When La₂Ti₂O₅S₂ (I4/mmm) is calculated with r2SCAN+SOC, the VB spin splitting is 0.00 meV, the valence-band spin-splitting coefficient α is 0.00 eV Å, the conduction-band spin splitting is 0.00 meV and the linear spin-splitting coefficient of the conduction band is 0.00 eV Å.

When La₂NiSn₂ (C2/m) is calculated with DFT (r2SCAN), the density of states at the Fermi level with spin-orbit coupling is 0.58 per eV per atom.

We ran DFT (r2SCAN) on the (101̄1) face of CeCo₃B₂ (P6/mmm) (a half layer of Co termination above B) and found that its vacuum work function is 3.6 eV.

When Mn2SiO4 (I-42d) is calculated with DFT (r2SCAN), the enthalpy of formation is -2.4 eV atom⁻¹. In experiments on Mn2SiO4 (tephroite, Pnma), the formation enthalpy is -2.5545 eV/atom (298 K).

We ran hybrid DFT (HSE06) on TiWB₂ (Amm2) and found that its calculated band gap is 0.0 eV.

When La8RhIr5 (I-4) is calculated with DFT (r2SCAN), the plasma energy is 2.40 eV, the rms Fermi velocity ⟨v_F²⟩^(1/2) is 2.79 ×10⁵ m/s, the ρλ is 27.3 ×10⁻¹⁶ Ω m², the lowest free-carrier plasma energy is 2.29 eV, the ω_p,max is 2.46 eV and the product of bulk resistivity and mean free path (ρ_0λ) along the optimal axis is 26.5 ×10⁻¹⁶ Ω m².

We ran DFT (r2SCAN) on alpha-Cu3V2O8 (P-1) and found that its mean atomic volume is 12 Å³ per atom. Experiment gives it a volume of 11.98 Å³/atom (diffraction).

When Ca₂Ni₂Ir (C2/c) is calculated with DFT (r2SCAN), the mean atomic volume is 19 Å³ per atom.

We ran r2SCAN+rVV10 with HSE06 band edges on the Os(0001)/tetragonal zirconia-structured HfO₂(001) interface and found that its electron injection barrier is 2.55 eV.

We ran DFT (PBEsol) on Cu₂CdSnSe₂Te₂ (Fmm2) and found that its lowest zone-center optical phonon frequency (negative if imaginary) is 42.06 cm-1, its κ_l,avg (300 K) is 4.246 W m-1 K-1 and its mean phonon thermal conductivity κ_ph at 300 K, excluding phonon-isotope scattering is 4.292 W m-1 K-1.

We ran DFT (r2SCAN) on Th₃Pt₄ (R3̄) and found that its density of states at the Fermi level is 0.61 per eV per atom.

When Mg₂Pd₃Zn₃ (Pmmm) is calculated with DFT (r2SCAN), the unscreened Drude ħω_p is 7.22 eV, the minimum unscreened plasma energy over polarizations is 6.59 eV, the lowest plasmon energy is 9.94 eV, the localized surface plasmon resonance quality factor −ε_1/ε_2 at 633 nm is 2.3, the percentage of solar radiation absorbed by an opaque slab is 23 % and the visible light transmission (VLT) through a 10 nm film is 51 %.

When a neutral Zn vacancy in MgZnAl4O8 (R3m) (56-atom cell) is calculated with mBJ, the net spin magnetic moment per cell is 2 Bohr magnetons and the largest single-site spin moment (m_max) is 0.413 Bohr magnetons.

When C₁₂H₂₂O₆Zn (P1̄) is calculated with r2SCAN+rVV10, the electric field gradient V_zz at Zn is -3.49 ×10²¹ V/m², the EFG asymmetry parameter η at the Zn site is 0.68, the magnitude of the Zn quadrupole coupling constant is 10.3 MHz and the maximum zinc nuclear quadrupole resonance (NQR) frequency is 2.87 MHz.

We ran DFT (r2SCAN) on Ti2CrPt (P4/mmm) and found that its magnetic Curie temperature is 526 K, its T_MF is 713 K, its T_CW is 713 K and its spin-wave bandwidth is 450 meV.

When Y2MgCo2 (Cmmm) is calculated with DFT (r2SCAN), the ρ × λ (worst axis) is 26.5 ×10⁻¹⁶ Ω m².

When NbVW₄Mo₂ (P4̄m2) is calculated with DFT (r2SCAN), the Nb 4d electron count per atom (filled states) is 4.2, the occupied Nb 4d band center relative to the Fermi level is -2.55 eV, the V 3d electron count per atom (filled states) is 3.8, the occupied V 3d band center relative to the Fermi level is -1.76 eV, the W 5d electron count per atom (filled states) is 4.9 and the occupied W 5d band center relative to the Fermi level is -2.65 eV.

We ran r2SCAN+rVV10 on TcBTeO₈ (C222₁) and found that its crystal density is 3.85 g/cm³, its energy relative to competing phases is 144 meV per atom and its cohesive energy (E_coh) is 4.86 eV atom⁻¹.

We ran PET-MAD-S 1.6 (machine-learned potential) on CsRbNa2Se2 (P4mm) and found that its lowest zone-center optical phonon frequency (negative if imaginary) is 55.42 cm-1.

When the (041) face of Ba₂Pd₃ (Cmce) is calculated with DFT (r2SCAN), the surface energy σ is 0.8 J/m2.

We ran DFT (r2SCAN) on HfTa2Cr8Al (P3m1) and found that its mean net atomic charge of Hf from Bader analysis is 1.32 e, its mean net atomic charge of Ta from Bader analysis is 0.61 e, its mean net atomic charge of Cr from Bader analysis is -0.43 e and its mean net atomic charge of Al from Bader analysis is 0.94 e.

When ordered Mg₀.₅Zn₀.₅S (P3m1) is calculated with DFT (r2SCAN) (remark: without LO-TO splitting), the ω_max(Γ) is 366 cm-1.

We ran DFT (r2SCAN) on LiRhPtGa (F4̄3m) and found that its Ga 4p electron count per atom (filled states) is 2.3 and its occupied Ga 4p band center relative to the Fermi level is -3.75 eV.

We ran DFT (PBEsol) on a neutral P vacancy in Ga7P2As5 (I-4m2) (28-atom cell, from the pure elements) and found that its formation energy E_f is 2.9 eV.